Simulation summary

| compound | symmetry | case | experiment | method | remark | result |
|---|---|---|---|---|---|---|
| CaCo3(CO3)4 | P1, No. 1 | - | - | r2SCAN+U | Some of its fitted couplings may be false, so none of these values can be relied on | Curie–Weiss temperature -12 K |
| Ca2VO3 | Immm, No. 71 | - | - | r2SCAN+U | - | second-order elastic constant C11 254 GPa; second-order elastic constant C12 57.2 GPa; second-order elastic constant C13 95.2 GPa; second-order elastic constant C22 284 GPa; second-order elastic constant C23 58.6 GPa; second-order elastic constant C33 245 GPa |
| Ti2InN MAX phase | - | - | - | r2SCAN meta-GGA | - | Ti root mean square displacement (1D RMSD) at 298 K 0.061 Å; In root mean square displacement (1D RMSD) at 298 K 0.074 Å; N root mean square displacement (1D RMSD) at 298 K 0.065 Å |
| AgPtF6 | C2/m, No. 12 | - | - | r2SCAN shifted to the HSE06 gap | - | photon energy at which the direct absorption coefficient reaches 10 μm⁻¹ 1.58 eV; photovoltaic efficiency limit of a 0.5 μm film from direct optical transitions 31.2 % |
| C14H10O4N2 | P-1, No. 2 | - | - | r2SCAN+rVV10 | - | average volume of carbon atoms by Bader partitioning 9.3 Å^3; average volume of hydrogen atoms by Bader partitioning 5.2 Å^3; average volume of oxygen atoms by Bader partitioning 16.3 Å^3; average volume of nitrogen atoms by Bader partitioning 14.4 Å^3 |
| Co4Pd6Pt4Be | I4/mmm, No. 139 | - | - | DFT (PBEsol) | the magnetic order is undecided | net spin moment 0.6 μ_B/atom |
| emplectite (BiCuS2) | - | - | - | r2SCAN+rVV10 | - | me* (DOS) 1.9 m_0; Nc at 300 K 6.7e+19 per cm³; energy offset of the second conduction band from the first 0.00 eV; mh* 2.3 m_0; mh* (DOS) 3.4 m_0; hole effective density of states (Nv) at 300 K 1.6e+20 per cm³ |
| cobalt diphosphide (CoP2) | P2_1/c, No. 14 | geometry: r2SCAN | band gap = 0.34 eV (powder, temperature dependence of resistivity) | HSE06 with spin-orbit coupling | - | calculated minimum direct band gap 0.77 eV |
| fluorine interstitial at the NiSi(101)/Si(111) interface | - | 0.97·10¹⁴ at./cm² | - | r2SCAN meta-GGA | another sort of site lies lower; an idealized interface; this method failed its lab check | E_seg (from bulk Si) -1.90 eV; energy of segregation to the interface from within NiSi -3.67 eV; change in n-type Schottky barrier height (doped − undoped) 0.13 eV |
| Ag2GaGeS4 | I-4, No. 82 | - | - | r2SCAN meta-GGA | - | ΔEf -0.4 eV atom⁻¹ |
| magnesium gallium sulfide (MgGa2S4) | I-42m, No. 121 | - | - | HSE06 hybrid DFT | - | calculated minimum direct band gap 3.24 eV; calculated E_gap with SO coupling 3.22 eV |
| KV4O10 | Cmcm, No. 63 | - | - | DFT (PBE) | - | spin magnetic moment μS on the vanadium atom 0.18 Bohr magnetons |
| Ta3Pd2 | I4/mmm, No. 139 | (001) in-plane biaxial strain of +2%, no out-of-plane cell relaxation | - | SevenNet-0 (machine-learned potential) | - | minimum optical phonon frequency ω_min at the Γ point (imaginary modes negative) 70.69 1/cm |
| Ru on GaSb(110) | - | - | - | r2SCAN with HSE06 band edges | this method failed a lab check: a barrier's change between two contacts on one III–V crystal; this method failed a lab check: a barrier's change between two nitrides or other such compounds on Si or Ge | Schottky barrier to the conduction band 0.275 eV; Schottky barrier to the valence band 0.263 eV |
| Zr4Se7S | Cm, No. 8 | - | - | HSE06 hybrid DFT | - | calculated Eg^dir 1.134 eV |
| Mn2CoRu | Imm2, No. 44 | - | - | r2SCAN meta-GGA | - | product of resistivity and electron mean free path along the least favourable axis 42.3 ×10⁻¹⁶ Ω m² |
| BaCa2MgSi2O8 | P-3, No. 147 | conduction electrons | - | r2SCAN+SOC | - | maximum power factor per unit relaxation time (PF/τ) at 300 K 2.9 ×10¹⁰ W/(m K² s); maximum power factor per unit relaxation time (PF/τ) at 600 K 14 ×10¹⁰ W/(m K² s); maximum power factor per unit relaxation time (PF/τ) at 900 K 26 ×10¹⁰ W/(m K² s) |
| Hg4SSeTe2 | I-42m, No. 121 | - | - | DFT (PBEsol) | - | minimum optical phonon frequency ω_min at the Γ point (imaginary modes negative) 17.76 1/cm |
| Ti3O3N2 | Cmcm, No. 63 | native nitrogen interstitial | - | r2SCAN with HSE06 band edges | further charges may be stable | trap level Et − Ev (3+/1-) 1.50 eV; trap depth Ec − Et (3+/1-) 1.23 eV |
| Rb2AgCrCl6 | P1 | - | - | r2SCAN meta-GGA | - | max. atomic spin moment ms 2.853 Bohr magnetons |
| NaMgAlIrO6 | C2, No. 5 | - | - | r2SCAN+rVV10 | - | ferromagnetic stabilization energy relative to the lowest competing magnetic order -73 meV per magnetic atom |
| AgRhF5 | C2/c | - | - | r2SCAN meta-GGA | - | ΔEf -1.6 eV atom⁻¹ |
| Gd2V2O7 | Fd-3m, No. 227 | - | - | r2SCAN+U | - | shortest V–O distance 1.95 Å; shortest Gd–O distance 2.18 Å |
| Mo3Si on Si(111), with segregated Ga | - | - | - | r2SCAN with HSE06 band edges | this method failed its lab check | Schottky barrier to the conduction band 0.48 eV; Schottky barrier to the valence band 0.64 eV |